DFT results

According to r2SCAN+U, triclinic CsSn₂VF₈ in P-1, no. 2 has an electron DOS effective mass of 15 m₀, a conduction band effective density of states N_c at 300 K of 1.5e+21 cm^-3, a gap to the next-higher conduction band in the same spin channel of 1.36 eV, an energy offset to the CBM of the other spin channel of 1.13 eV, a m_h* of 14 m₀ and a DOS effective mass m*_DOS (holes) of 8.0 m₀.

According to DFT (r2SCAN), monoclinic Sr₂Fe₂As₂N in C2/m, no. 12 has an elastic tensor component C44 of 35.4 GPa, an elastic tensor component C55 of 42.7 GPa, an elastic tensor component C66 of 38.9 GPa, an elastic tensor component C15 of -2.2 GPa, an elastic tensor component C25 of 14.9 GPa and an elastic tensor component C35 of -7.7 GPa.

At the r2SCAN+rVV10 level, monoclinic AcP₂ in Cc, no. 9 shows an E_hull of 0.0 meV per atom, a cohesive energy (E_coh) of 4.89 eV atom⁻¹, a theoretical density of 6.35 g/cm^3 and a formation energy E_f calculated with spin–orbit coupling (SOC) of -1.241 eV atom⁻¹.

At the r2SCAN+rVV10 level, Cs3NpSe4 in Cmmm shows an E_hull of 99 meV per atom, a cohesive energy (E_coh) of 3.65 eV atom⁻¹, a theoretical density of 5.13 g/cm^3 and a formation energy E_f calculated with spin–orbit coupling (SOC) of -1.399 eV atom⁻¹.

According to DFT (r2SCAN), the (100) facet of monoclinic Ti₃WB₄ in Pm, no. 6 (outermost layer B, subsurface Ti and W) has a work function of 3.45 eV.

According to r2SCAN + spin-orbit coupling, SmAuSn in P63mc (remark: The undoped crystal's own electrons and holes change the coefficient by 10 μV/K or more up to 10²⁰ per cm³ at 300 K, up to 10²⁰ at 600 K and up to 10²⁰ at 900 K, and the second set's often at heavier doping and lower temperature too. Those values, of which some even have their sign reversed, hang on the overlap, and on giving electrons and holes the same relaxation time. r2SCAN can close a real gap. In the DFT code and without spin-orbit coupling, HSE06 gives these bands no gap) has a σ/τ (undoped, 300 K) of 41 ×10¹⁸ per Ω m s, a σ/τ (undoped, 600 K) of 44 ×10¹⁸ per Ω m s and a σ/τ (undoped, 900 K) of 49 ×10¹⁸ per Ω m s.

According to DFT (r2SCAN), rhombohedral La₂Pt₁₅Au₂ in R-3m, no. 166 has a 5d-projected local density of states at the Fermi level per eV per lanthanum atom of 0.21, a 4f-projected local density of states at the Fermi level per eV per lanthanum atom of 0.051, a 5d-projected local density of states at the Fermi level per eV per platinum atom of 0.71 and a 5d-projected local density of states at the Fermi level per eV per gold atom of 0.16.

According to DFT (r2SCAN), orthorhombic Nb₅Ga₁₃ in Cmmm, no. 65 has an imaginary dielectric function ε_2 (interband only) at 0.5 eV of 21, an imaginary dielectric function ε_2 (interband only) at 0.75 eV of 19, an imaginary dielectric function ε_2 (interband only) at 1 eV of 18, an imaginary dielectric function ε_2 (interband only) at 1.25 eV of 15, an imaginary dielectric function ε_2 (interband only) at 1.5 eV of 14 and an imaginary dielectric function ε_2 (interband only) at 2 eV of 22.

At the DFT (PBEsol) level, orthorhombic BeCdSeTe in Pmm2, no. 25 (+1% isotropic strain within the (100) plane) shows a lowest optical phonon frequency at Γ (imaginary shown as negative) of 64.86 cm⁻¹.

At the MACE-MPA-0 (machine-learned potential) level, orthorhombic WPt in Pmma, no. 51 shows a θ_D from the mean sound velocity of 345.8 K.

At the DFT (r2SCAN) level, rhombohedral SrNiIrCu in R3m, no. 160 shows a minimum Ni–Ir interatomic distance of 2.43 Å, a minimum Ir–Cu interatomic distance of 2.46 Å and a minimum Sr–Ni interatomic distance of 2.87 Å.

At the DFT (r2SCAN) level, tetragonal ScMgNi in I4mm, no. 107 shows an electric field gradient V_zz at Sc of 1.47 ×10²¹ V/m², an asymmetry parameter of the electric field gradient at Sc of 0.00, a Sc NQCC (absolute value) of 7.82 MHz, a position of the highest-frequency peak in the scandium NQR spectrum of 1.68 MHz, an electric field gradient V_zz at Mg of -0.12 ×10²¹ V/m² and an asymmetry parameter of the electric field gradient at Mg of 0.00.

At the r2SCAN+U level, Ba3Cr2TaO9 in Ama2 shows a shear modulus of 85.2 GPa, a tensile modulus of 215 GPa, a Poisson's ratio σ of 0.26, a theoretical density of 7.02 g/cm^3, a bulk modulus of elasticity of 148 GPa and a universal anisotropy factor A_U of 0.09.

At the DFT (r2SCAN) level, monoclinic Na₃IrF₆ in P2₁/c, no. 14 shows an electron DOS effective mass of 9.9 m₀, a conduction band effective density of states N_c at 300 K of 7.8e+20 cm^-3, a spacing of the two lowest CBs of 0.00 eV, a DOS effective mass m*_DOS (holes) of 29 m₀, an effective density of states in the valence band at 300 K of 3.8e+21 cm^-3 and an energy offset between the first and second valence bands of 0.00 eV.

According to DFT (r2SCAN), SrMgPt in Pnma has an elastic tensor component C11 of 98.7 GPa, an elastic tensor component C12 of 41.4 GPa, an elastic tensor component C13 of 34.9 GPa, an elastic tensor component C22 of 88.8 GPa, an elastic tensor component C23 of 49.2 GPa and an elastic tensor component C33 of 74.1 GPa.

At the DFT (PBEsol) level, rhombohedral Ag₂CaPbCl₆ in R3, no. 146 shows an enthalpy of formation of -1.25 eV atom⁻¹.

At the r2SCAN+rVV10 level, FrNdCdSe3 in Cmcm shows an enthalpy of formation of -1.58 eV atom⁻¹.

According to BLYP, orthorhombic TiRu₃RhAl₃ in Amm2, no. 38 has a cell volume per atom of 14.3 A^3/atom.

According to r2SCAN+rVV10, trigonal BiRh₂Te₃ in P-3m1, no. 164 has a calculated E_gap with SO coupling of 0.00 eV.

According to DFT (PBEsol), tetragonal Sr₂MnO₂Cl₂ in I4/mmm, no. 139 has a lowest optical phonon frequency at Γ (imaginary shown as negative) of 85.85 cm⁻¹.

According to r2SCAN+rVV10, tetragonal BaCrC in P4/nmm, no. 129 has a slope of ln(magnetic moment) vs. ln(volume) of 0.84 and a bulk modulus of elasticity of 41.8 GPa.

At the DFT (PBEsol) level, tetragonal CuIn₃P₂Se₂ in P-4m2, no. 115 shows a cell volume per atom of 24.8 A^3/atom.

At the hybrid DFT (HSE06) level, triclinic C₁₉H₁₅N₃O₃ in P-1, no. 2 shows a calculated E_gap of 3.23 eV.

According to DFT (PBEsol), tetragonal Nb₅Ni in P4/mmm, no. 123 has a cell volume per atom of 16.4 A^3/atom. In experiments on Nb5Ni (Fd-3m), the volume is 16.44 Å³/atom (diffraction).

According to r2SCAN+U+rVV10, CsErMnBr6 in P312 (remark: 4f levels left out) has an E_hull of 39 meV per atom, a theoretical density of 4.03 g/cm^3 and a net non-4f magnetic moment of 5 μB per formula unit.

According to DFT (r2SCAN), orthorhombic Ru₆Ga₅Ge in Cmmm, no. 65 has a 4d-projected local density of states at the Fermi level per eV per ruthenium atom of 1.39, a 4s-projected local density of states at the Fermi level per eV per gallium atom of 0.028, a 4p-projected local density of states at the Fermi level per eV per gallium atom of 0.12, a 4s-projected local density of states at the Fermi level per eV per germanium atom of 0.031 and a 4p-projected local density of states at the Fermi level per eV per germanium atom of 0.11.

According to optB86b-vdW, NOBr in P21/c has an enthalpy of formation of -0.01 eV atom⁻¹.

According to r2SCAN+rVV10, Nb₂O₅–HfO₂ glass (37.9 mol% Nb₂O₅, 62.1 mol% HfO₂) (remark: a learned potential made the glass) has a harmonic c_V at 500 K of 0.430 J/(g K) and a harmonic c_V at 600 K of 0.445 J/(g K).

At the DFT (PBEsol) level, h-ferroferric oxide in Cmcm, no. 63 (pressurized to 10 GPa) (remark: not the ground state; doubtful) shows a cell volume per atom of 8.4 A^3/atom. As measured, Fe3O4 (Fd-3m) at ambient pressure has a volume of 10.57 Å³/atom (diffraction).

According to r2SCAN+rVV10, tetragonal Rb₂OsCl₅F in I4mm, no. 107 has a net magnetic moment μ of 0.00 μB per atom.

At the DFT (r2SCAN) level, rhombohedral tin niobate in R3m, no. 160 shows a static relative permittivity of 68.7.

According to DFT (r2SCAN), NiGa2S4 in C2 has an elastic tensor component C11 of 88.6 GPa, an elastic tensor component C12 of 34.1 GPa, an elastic tensor component C13 of 26.6 GPa, an elastic tensor component C22 of 72.0 GPa, an elastic tensor component C23 of 48.2 GPa and an elastic tensor component C33 of 86.7 GPa.